Calculated properties

According to r2SCAN+rVV10, the InP (111)B/RuGa2 (001) interface has a work of interfacial separation of 1.85 J m-2, a shortest nearest-neighbour distance across the interface of 2.41 angstrom and an interfacial dipole shift of 1.35 eV.
According to r2SCAN+rVV10, the hexagonal NbN (10-11)/Bi2Te3 (0001) interface has a shortest nearest-neighbour distance across the interface of 2.78 angstrom.
At the r2SCAN level, Ba8La (411) in I4/mmm shows a WF of 2.43 eV.
At the r2SCAN+rVV10 level, C14H20N2O4 in C2/c shows a ΔE_hull of 166 meV atom⁻¹, a cohesion energy of 4.67 eV per atom and a theoretical density of 1.43 g/cm³.
According to r2SCAN+rVV10, CaMg4Te5 in I-4 has a relative mass loss Δm/m0 for the first Te removal step of 65.8 %.
At the HSE06 level, WO3 in Pnma shows an electronic dielectric constant of 6.92, a refractive index (RI) of 2.63, a refractive index anisotropy (Δn) of 0.036, an electronic zero-frequency reflectivity R(0) of 0.202 and an αe of 8.27 Å³ per formula unit. As measured, WO3 (P21/c) has an electronic permittivity of 5 (300 K), a refractive index of 2.5 (single crystal, 298 K, mean of principal indices, modified Chaulnes method) and a size of the birefringence of 0.42 (single crystal, 298 K, maximum birefringence, modified Chaulnes method).
According to HSE06+D3, Cu2TeSe3 in P21 has an enthalpy of formation of -0.08 eV per atom.
According to r2SCAN+rVV10, C16H28O2S2Si4 in P-1 has a ΔE_hull of 119 meV atom⁻¹, a cohesion energy of 4.53 eV per atom and a theoretical density of 1.32 g/cm³.
At the r2SCAN level, HfTi2Ru3 in P4/mmm shows a Ti NQCC (absolute value) of 1.61 MHz and a highest pure quadrupole resonance frequency of titanium of 0.345 MHz.
At the r2SCAN level, TiNiSi-type LaPtSn in Pnma shows a shear modulus of elasticity of 37.0 GPa, a modulus of elasticity in tension of 98.7 GPa, a Poisson coefficient of 0.33, a theoretical density of 10.4 g/cm³, a bulk modulus of elasticity of 98.1 GPa and a universal elastic anisotropy (AU) of 0.31.
According to r2SCAN with hybrid band edges, a-Ga0.8Hf0.2O1.37N0.15 on top of GaN (remark: a learned potential made the glass; this method failed a lab check: barrier for electrons) has a conduction band offset (barrier for electrons) of 0.604 eV.
At the r2SCAN level, HfTiCo2Cu2Al2 in P-4m2 shows a Hf 5d projected DOS at the Fermi level (states/eV per Hf atom) of 0.44, a Ti 3d projected DOS at the Fermi level (states/eV per Ti atom) of 0.80, a Co 3d projected DOS at the Fermi level (states/eV per Co atom) of 0.34, a Cu 3d projected DOS at the Fermi level (states/eV per Cu atom) of 0.15 and an Al 3p projected DOS at the Fermi level (states/eV per Al atom) of 0.14.
According to r2SCAN, K2SrBe2F8 in R-3m has a splitting of the top two valence bands of 0.00 eV.
According to HSE06+D3, rock-salt NaBr in Fm-3m has an enthalpy of formation of -1.78 eV per atom. Measurements on NaBr (Fm-3m) find a formation enthalpy of -86 kcal/mol, or -1.86 eV/atom (298 K).
At the r2SCAN+U level, K3Cu2NiF9 in P-3m1 shows an enthalpy of formation of -2.47 eV per atom.
At the HSE06 level, the (001) surface of LiO in Pnma (6.2 Å film) shows a VBM depth below vacuum of 4.88 eV.
At the WC level, FeAlGe in P4/nmm shows a theoretical band gap of 0.00 eV.
According to SevenNet-0 (machine-learned potential), InGa3PSb3 in P3m1 has a mean atomic volume of 29.1 Å^3/atom.
At the GFN1-xTB (tight binding) level, Si3C in C2/m (ε_biax = -0.75% in the (001) plane) shows a density of states within about 0.2 eV of the Fermi energy of 0.323 states/eV per atom, a total energy per atom referenced to zero strain of 1.004 meV atom⁻¹ and an avg. in-plane stress (+ = tension) of -1.299 GPa.
At the r2SCAN level, Sr3PrRhO6 in R-3c shows an effective hole mass parallel to the ab plane of 4.3 m0 and a hole effective mass along c of 3.2 m0.
According to HSE06, Sr9Cu2Zn4O14 (20-1) in C2/m (outermost layer half a plane of Sr, subsurface SrZn, from the bulk band edges) has a VBM depth below vacuum of 3.97 eV.
At the LDA level, MgRh2B2 in I4/mmm (on the lattice of MgCo2B2) shows a theoretical band gap of 0.00 eV.
At the r2SCAN level, Zr4GeC2Bi in P-6m2 shows a mean imaginary dielectric constant ε₂ due to interband transitions at wavelengths of 800 to 2500 nm of 30.
According to r2SCAN, Fe3Ni4Sb4 in P-43m has an enthalpy of formation of -0.07 eV per atom.
At the r2SCAN+rVV10 level, Bi4MgTe7 in P-3m1 shows a shear modulus of elasticity of 19 GPa and a modulus of elasticity in tension of 47 GPa.
At the r2SCAN level, stannite-type Ag2ZnSnS4 shows a shear modulus of elasticity of 18.0 GPa, a modulus of elasticity in tension of 49.3 GPa, a Poisson coefficient of 0.37, a theoretical density of 4.78 g/cm³, a bulk modulus of elasticity of 61.6 GPa and a universal elastic anisotropy (AU) of 1.2. In the lab, Ag2ZnSnS4 (pirquitasite, I-4) shows a density of 4.822 g/cm³ (calculated from X-ray cell, X-ray diffraction).
According to PBEsol, MgMn2Zn3S2Se4 in Cm (in the unit cell of MgZn3Cd2S2Se4) has a directional harmonic mean hole mass ⟨1/mh*⟩⁻¹ of 0.303 m0 and a highest spin moment of any atom of 4.263 μB.
According to r2SCAN+rVV10, Nb2PS10 in P2_12_12 has a mean atomic volume of 24.9 Å^3/atom. In the lab, Nb2PS10 (P21212) shows a volume of 24.67 Å³/atom (293 K, diffraction).
At the HISS level, a neutral Si vacancy in LaRh6Si3Sb in P-6m2 (33-atom cell) shows a density of states within about 0.4 eV of the Fermi energy of 0.290 states/eV per atom.
According to r2SCAN, Cu6SnWSe8 in F-43m has a bulk modulus of 53 GPa.
At the r2SCAN level, Zr5Rh in Cmmm shows a second-order elastic constant C44 of 55.9 GPa, a second-order elastic constant C55 of 30.9 GPa and a second-order elastic constant C66 of 38.6 GPa.
At the r2SCAN level, CaAu in Cmcm shows a plasma frequency of 4.9 eV, a vF,rms of 0.58 ×10⁶ m/s, an ω_log of 9.1 meV, a root-mean-square phonon energy ħω_2 weighted by electron–phonon coupling of 13 meV, a λ⟨(ħω)²⟩ of 58 meV² and a λ-weighted median phonon energy of 7.8 meV.